| Compound | Symmetry | Case | Functional | Remark | Result | observed |
|---|---|---|---|---|---|---|
| BaAl2 | C2/m, no. 12 | - | r²SCAN | - | electrons per atom (filled shells, Ba 5p) 6.0; band centre from the Fermi level (filled shells, Ba 5p) -13.95 eV; electrons per atom (filled shells, Al 3p) 2.6; band centre from the Fermi level (filled shells, Al 3p) -2.26 eV | - |
| SrPtZnSi2 | I-4m2, no. 119 | - | r²SCAN | - | shear modulus 55.6 GPa; Young's modulus 141 GPa; Poisson ratio 0.27; density 7.33 g/cm³; hydrostatic bulk modulus 101 GPa; universal anisotropy index 0.25 | - |
| Hf2Zn2In | P4/mbm, no. 127 | - | r²SCAN | - | nearest neighbours (Zn–Zn) 2.47 Å; nearest neighbours (Hf–Zn) 2.72 Å; nearest neighbours (Zn–In) 2.94 Å | - |
| Immm Rb2PtS2(001)/I-42m Cu2CdGeTe4(110) stack | - | - | r²SCAN+rVV10 with HSE06 band edges | - | valence offset (film less substrate) 0.09 eV; conduction offset (film less substrate) 1.97 eV | - |
| SrCa5S6 | C2/m, no. 12 | V_Ca defect, Wyckoff position 4g (0, 0.33, 0) | r²SCAN with HSE06 band edges | - | emission width at 300 K (electron capture at charge -1) 0.40 eV | - |
| Zn6Te5Se | I222, no. 23 | - | Stillinger-Weber (force field) | doubtful: it relaxed to a cell whose proportions differ from the given one's by over 8% | volume 26.2 Å³ per atom | - |
| P-phase sodium metaniobate | Pbcm, no. 57 | - | PBE | - | energy of formation -2.51 eV per atom | formation enthalpy = -2.692 eV/atom (orthorhombic perovskite, powder, 298 K, oxide melt solution calorimetry with thermochemical cycle) |
| AlSeF | P-1, no. 2 | in the AlTeF lattice | DD-RSH-CAM | - | calculated smallest direct gap 4.740 eV | - |
| trilithium niobate (Li3NbO4) | P2/c, no. 13 | O_i defect | r²SCAN with HSE06 band edges | - | unpaired electrons (charge +3) 1; unpaired electrons (charge +2) 2; unpaired electrons (charge +1) 1; unpaired electrons (charge 0) 0.00; unpaired electrons (charge -2) 0.00 | - |
| beta-zirconium chloronitride | - | chlorine–nitrogen anti-site defect pair, charge: 0 | r²SCAN+rVV10 | - | energy to exchange two nearby atoms 5.57 eV | - |
| Sr4Te3Se | P2/c, no. 13 | - | r²SCAN+rVV10 shifted to the HSE06 gap | - | refractive index at long wavelengths 2.30; electronic permittivity 5.29; refractive index at 589 nm 2.46; birefringence at long wavelengths 0.002; birefringence at 589 nm 0.001; onset of direct absorption at 1 per μm 3.21 eV | - |
| YCo6Ge6 | Immm | - | r²SCAN | - | field gradient Vzz (Y) -3.77 ×10²¹ V/m²; field gradient's asymmetry (Y) 0.20 | - |